First-principles data

Formula; Space group; System; Method; Result; experiment
AuIn2; Fm-3m; +0.5% uniaxial strain along [001]; PBEsol; room-temperature resistivity 7.8 μΩ·cm; unstrained AuIn2 (Fm-3m): resistivity = 8 μΩ cm (295 K, quoted from Jan et al.)
KZnP; P63/mmc; -; r2SCAN; V/N 24.1 Å³/atom; volume = 24.48 Å³/atom (diffraction)